First-principles data

| crystal | space group | system | experimental value | functional | remark | result |
|---|---|---|---|---|---|---|
| Cu6PaO8Cl | Fm-3m | - | - | DFT-r2SCAN | - | separation of the two highest valence bands in the VBM spin channel 0.39 eV |
| lithium niobate-type ZnGeO3 | - | - | - | rigid-ion Morse (force field) | - | V/N 9.4 Å³ per atom |
| LaMg2H7 | P41212 | (102) surface | - | DFT-r2SCAN | - | γ_surf 0.64 J/m2 |
| 3R-WSe2 | - | - | WSe2 (P63/mmc): refractive index 3.99 (at 1550 nm, in the basal plane, spectroscopic ellipsometry), refractive index 4.5 | r2SCAN and r2SCAN+rVV10 | - | ordinary refractive index 3.802; refractive index for light polarized along the c axis 2.513 |
| Ca3ZnO4(100) slab | Cm | - | - | DFT-r2SCAN | - | γ_surf 0.76 J/m2 |
| VPt/β-Ga2O3 (001) | - | - | - | r2SCAN with HSE06 band edges | this method failed its lab check | n-type SBH -0.04 eV; p-type SBH 4.23 eV |
| BeSiAsP | I212121 | Li substituting for Be (Li_Be), in the growth that favours it most | - | r2SCAN with HSE06 band edges | - | defect formation energy at mid-gap 0.99 eV |
| CaV3Sb4 | Fmmm | dilute Co solute | - | DFT-r2SCAN | it replaces V; with a chemical potential of -0.47 eV for the replaced atom | solution energy relative to the elemental solute 0.33 eV |